Computed values

When monoclinic SrTiSi<sub>2</sub>O<sub>7</sub> (space group C2) is calculated with DFT (r2SCAN), the V<sub>zz</sub> at the Sr nucleus is 12.1 ×10²¹ V/m², the EFG asymmetry (Sr) is 0.82, the magnitude of C<sub>Q</sub>(Sr) is 89.3 MHz, the highest pure quadrupole resonance frequency of strontium is 14.0 MHz, the V<sub>zz</sub> at the Ti nucleus is -5.17 ×10²¹ V/m² and the EFG asymmetry (Ti) is 0.10.

We ran DFT (r2SCAN) on monoclinic Na<sub>3</sub>U<sub>2</sub>TiN<sub>6</sub> (space group C2/m) and found that its bulk-to-shear modulus ratio is 2.23, its longitudinal wave velocity is 5.07 km/s, its transverse acoustic velocity is 2.69 km/s, its average sound speed v<sub>avg</sub> is 3.00 km/s, its θ<sub>D</sub> is 375 K and its minimum lattice thermal conductivity is 1.0 W m-1 K-1.

When K2Mg2(SO4)3 (space group P213) is calculated with r²SCAN shifted to the HSE06 gap, the optical absorption edge at 10 μm⁻¹ (direct transitions only) is 9.84 eV, the direct-transition absorption coefficient α(589 nm) is 0.00 per μm and the ideal solar cell efficiency η (thickness L = 0.5 μm, direct absorption) is 0.0 %.

When anatase (TiO<sub>2</sub>) (strained +1.12% in shear between [001] and [100]) is calculated with HSE06+BSE, the exciton binding energy (lowest direct state) is 0.333 eV, the optical gap (lowest bright exciton) is 3.679 eV and the BSE refractive index at 589 nm is 2.545. Measurements on TiO2 (I41/amd) find an exciton binding of 0.18 eV (for the direct exciton, relative to the direct gap, at 20 K, by photoemission and ellipsometry, on an n-doped single crystal). Measurements on unstrained TiO2 (anatase, I41/amd) find a refractive index of 2.5612 (at 589.3 nm).

We ran DFT (r2SCAN) on Rb2NaAmF6 (space group I4/m) and found that its size of the spin moment per americium atom with spin-orbit interaction included is 5.16 Bohr magnetons and its net spin magnetisation including spin-orbit coupling is 5.83 μB per formula unit.

We ran DFT (r2SCAN) on orthorhombic Sr<sub>2</sub>Cu<sub>2</sub>In (space group Immm) and found that its volume is 25.5 Å³/atom.

We ran r²SCAN+U on trigonal NiTa<sub>2</sub>O<sub>6</sub> (space group P321) and found that its bulk-to-shear modulus ratio is 2.07, its longitudinal wave velocity is 6.53 km/s, its transverse acoustic velocity is 3.54 km/s, its average sound speed v<sub>avg</sub> is 3.95 km/s, its θ<sub>D</sub> is 529 K and its minimum lattice thermal conductivity is 1.5 W m-1 K-1.

We ran DFT (r2SCAN) on orthorhombic ScSbO<sub>4</sub> (space group Cmmm) and found that its volume is 11.9 Å³/atom.

When NbVNi (space group Imma) is calculated with DFT (r2SCAN), the magnitude of C<sub>Q</sub>(V) is 2.37 MHz, the highest pure quadrupole resonance frequency of vanadium is 0.483 MHz, the V<sub>zz</sub> at the Ni nucleus is -2.79 ×10²¹ V/m², the EFG asymmetry (Ni) is 0.51, the magnitude of C<sub>Q</sub>(Ni) is 10.9 MHz and the highest pure quadrupole resonance frequency of nickel is 5.70 MHz.

When rhombohedral Y<sub>3</sub>Ag<sub>4</sub>InS<sub>8</sub> (space group R-3m) is calculated with r²SCAN+rVV10, the effective mass of electrons in the (001) plane is 0.21 m_0 and the electron mass parallel to the c-axis is 0.34 m_0.

When tetragonal RbMg<sub>4</sub>Sb<sub>3</sub> (space group P4/mmm) is calculated with r²SCAN+rVV10, the distance to the convex hull is 0.0 meV/atom, the cohesive energy of the solid is 2.67 eV per atom, the density is 3.70 g/cm^3 and the formation energy per atom including spin-orbit coupling is -0.604 eV per atom.

When Al<sub>20.6</sub>Si<sub>12.5</sub>Ge<sub>3.7</sub>O<sub>63.2</sub> glass is calculated with r²SCAN with HSE06's shift (remark: a learned potential made the glass), the computed Tauc band gap is 5.378 eV and the refractive index at 633 nm is 1.602.

When hexagonal Cs<sub>3</sub>Zr<sub>2</sub>I<sub>9</sub> (space group P6<sub>3</sub>/mmc) is calculated with r²SCAN and r²SCAN+rVV10, the high-frequency dielectric constant is 4.77, the ionic dielectric constant ε<sub>ion</sub> is 3.61, the refractive index n is 2.18, the optical anisotropy Δn is 0.094, the reflectance in the transparent region below the gap is 0.138 and the high-frequency polarizability α<sub>∞</sub> is 78.7 Å³ per formula unit.

We ran DFT (r2SCAN) on ZrRu4Si2 (space group Pnma) and found that its ħω_p is 1.13 eV, its rms band velocity at the Fermi level is 1.76 ×10⁵ m/s, its product of resistivity and mean free path is 75.7 ×10⁻¹⁶ Ω m², its lowest free-carrier plasma energy is 0.95 eV, its largest intraband plasma frequency is 1.34 eV and its figure of merit ρλ along the optimal transport axis is 56.0 ×10⁻¹⁶ Ω m².

When hexagonal TaMoSi (space group P-62m) is calculated with DFT (r2SCAN), the computed energy band gap is 0.00 eV.

We ran DFT (PBEsol) on tetragonal TaMoCo<sub>4</sub>Al<sub>2</sub> (space group P4/mmm) (+1.5% isotropic strain within the (001) plane) and found that its strain along the (001) plane normal is -1.752 %.

When monoclinic V<sub>3</sub>S<sub>5</sub>Se (space group Cm) is calculated with r²SCAN+rVV10, the average V-site bond length (6 nearest neighbors) is 2.370 Å.

We ran DFT (r2SCAN) on the tetragonal AgCu<sub>2</sub>PSe<sub>4</sub>(110) surface (space group I-42m) (outermost layer AgPSe<sub>2</sub>, subsurface Se) and found that its vacuum work function is 5.57 eV.

When monoclinic FeAsO<sub>4</sub> is calculated with r²SCAN+U, the elastic shear modulus is 40.6 GPa, the elastic modulus (E) is 105 GPa, the transverse contraction ratio is 0.29, the density is 4.30 g/cm^3, the bulk modulus B is 78.1 GPa and the universal anisotropy index (5G_V/G<sub>R</sub> + K<sub>V</sub>/K<sub>R</sub> − 6) is 0.60. In the lab, it shows a density of 4.32 g/cm³ (monoclinic, single crystal, specific gravity).

We ran r²SCAN+rVV10 on InSe glass (atomic ratio In:Se = 6:94) (remark: a learned potential made the glass; this method failed its lab check; its conductivities tend to be low) and found that its thermal conductivity (Allen-Feldman, 100 K) is 0.124 W m-1 K-1, its thermal conductivity (Allen-Feldman, 150 K) is 0.129 W m-1 K-1, its thermal conductivity (Allen-Feldman, 200 K) is 0.131 W m-1 K-1, its thermal conductivity (Allen-Feldman, 250 K) is 0.133 W m-1 K-1, its thermal conductivity (Allen-Feldman, 400 K) is 0.134 W m-1 K-1 and its thermal conductivity (Allen-Feldman, 500 K) is 0.134 W m-1 K-1.

When the barium lanthanum ruthenium oxide Ba2LaRuO6 (space group R-3) (-1.6% [1-100] uniaxial strain) is calculated with SevenNet-l3i5 (machine-learned potential), the strain energy per atom is 0.008 meV/atom and the uniaxial stress (+ tensile, − compressive) is -0.376 GPa.

When hexagonal Zn<sub>2</sub>Ni<sub>3</sub>O<sub>8</sub> (space group P6<sub>3</sub>mc) (600 K) is calculated with r²SCAN+U, the phonon thermal conductivity (κ<sub>ph</sub>) is 6.7 W m-1 K-1, the lattice contribution to thermal conductivity in the isotopically pure limit is 6.8 W m-1 K-1, the lattice thermal conductivity at a grain size of 100 nm is 4.8 W m-1 K-1, the phonon thermal diffusivity D<sub>ph</sub> is 1.7 mm²/s, the isochoric heat capacity per unit volume is 3.88 MJ/(m³ K) and the mode-heat-capacity-weighted average anharmonic linewidth as a percentage of frequency is 1.9.

When the Pd 3d core level of orthorhombic PdSe2 (space group Pbca) (reference: palladium, in space group 225) is calculated with DFT (r2SCAN), the binding energy below the Fermi energy is 336.63 eV, the core-level binding energy shift is 1.55 eV, the ΔBE (initial-state contribution) is 0.99 eV and the relaxation contribution to the binding energy shift is 0.56 eV.

We ran MACE-MPA-0 (machine-learned potential) on a neutral B interstitial in LaFeSi2 (space group P21/m) (32-atom cell, from the pure elements) and found that its ΔE<sub>f</sub> is 1.54 eV.